{"compound": "trigonal AgF6InZn", "space_group": "P-31c, no. 163", "system": "at 300 K", "method": "DFT (r2SCAN)", "frequency below which heat is carried in 100 nm grains (50%) [cm-1]": 42, "frequency below which heat is carried in 100 nm grains (90%) [cm-1]": 197}
{"compound": "a-Si0.78Al0.22O1.351N0.359", "method": "r2SCAN+rVV10", "remark": "a learned potential made the glass; this method failed its lab check; its conductivities tend to be low", "Allen-Feldman thermal conductivity at 300 K [W/(m K)]": 1.02, "thermal diffusivity at 300 K [mm²/s]": 0.533}
{"compound": "(110) monoclinic magnesium chromate surface", "space_group": "C2/m, no. 12", "system": "top layer O, then O and Mg", "method": "DFT (r2SCAN)", "calculated gap at face [eV]": 2.64}
{"compound": "tetragonal AuLaPd6", "space_group": "P4/mmm, no. 123", "method": "DFT (r2SCAN)", "interband ε2 (3 eV)": 16, "interband ε2 (5 eV)": 8.7}
{"compound": "rhombohedral Ge3Sn5", "space_group": "R3m, no. 160", "method": "hybrid DFT (HSE06)", "energy of formation [eV per atom]": 0.1}
{"compound": "WRhCoCu", "space_group": "F-43m", "method": "hybrid DFT (HSE06)", "lowest optical phonon at the zone centre (negative if imaginary) [cm⁻¹]": 153.2}
{"compound": "monoclinic CdTe3Zn2", "space_group": "Cc, no. 9", "system": "Te_{i}, in the growth that favours it most", "method": "r2SCAN+rVV10 with HSE06 band edges", "formation energy with Fermi level in mid gap [eV]": 2.43}
{"compound": "monoclinic CaPZn", "space_group": "C2/m, no. 12", "system": "at 600 K", "method": "DFT (r2SCAN)", "cubic forces at classical thermal displacements percent of harmonic": 27, "four phonon percent of heat carrying phonons scattering": 10, "tunnelling percent of conductivity": 9}
{"compound": "triclinic Al2As5Ga2In2Sb", "space_group": "P1, no. 1", "method": "MACE-MPA-0 (machine-learned potential)", "energy of formation [eV per atom]": -0.3}
{"compound": "MnP-type palladium monogermanide", "space_group": "Pnma, no. 62", "method": "DFT (r2SCAN)", "lattice constant a [Å]": 5.783, "lattice constant b [Å]": 3.562, "lattice constant c [Å]": 6.268, "experiment": "a = 5.8, b = 3.5 Å (powder, X-ray diffraction, on the paper's own axes)"}
{"compound": "amorphous Ta51Ba25Si17Zr7 oxide", "method": "r2SCAN+rVV10", "remark": "a learned potential made the glass", "mean Born charge (Ba) [e]": 2.84, "mean Born charge (O) [e]": -2.22, "mean Born charge (Si) [e]": 3.63, "mean Born charge (Ta) [e]": 5.43, "mean Born charge (Zr) [e]": 5.24}
{"compound": "tetragonal Br5InSn2", "space_group": "I4/mcm, no. 140", "method": "r2SCAN+rVV10 shifted to the HSE06 gap", "onset of direct absorption at 1 per μm [eV]": 3.08, "calculated onset above band gap [eV]": 0.27, "onset of direct absorption at 10 per μm [eV]": 3.19, "direct absorption at 589 nm [per μm]": 0.00, "efficiency of an ideal solar cell 0.5 μm thick by direct absorption [%]": 3.4}
{"compound": "trigonal AuS2Sc", "space_group": "P3m1, no. 156", "method": "PET-MAD-S 1.6 (machine-learned potential)", "remark": "without LO-TO splitting", "top optical phonon [cm⁻¹]": 369}
{"compound": "BaLaTiNbO6", "space_group": "Fdd2", "method": "DFT-PBEsol", "density [g/cm³]": 6.66, "energy above competing phases [meV/atom]": 64, "states at Fermi level [per eV per atom]": 0.34}
{"compound": "rhombohedral Ba3NiO4", "space_group": "R-3c, no. 167", "system": "C_{Ni}, 1 in 4", "method": "DFT (r2SCAN)", "lattice constant a [Å]": 7.795, "lattice constant c [Å]": 16.68, "mean distance from the doped site to its 3 nearest neighbours [Å]": 1.294, "change in volume per atom [%]": -0.783}
{"compound": "hexagonal B8La9Na3O27", "space_group": "P-62m, no. 189", "system": "at 600 K", "method": "DFT (r2SCAN)", "lattice thermal conductivity within one 100 nm grain (a) [W/(m K)]": 1.4, "lattice thermal conductivity within one 100 nm grain (b) [W/(m K)]": 1.4, "lattice thermal conductivity within one 100 nm grain (c) [W/(m K)]": 1.2}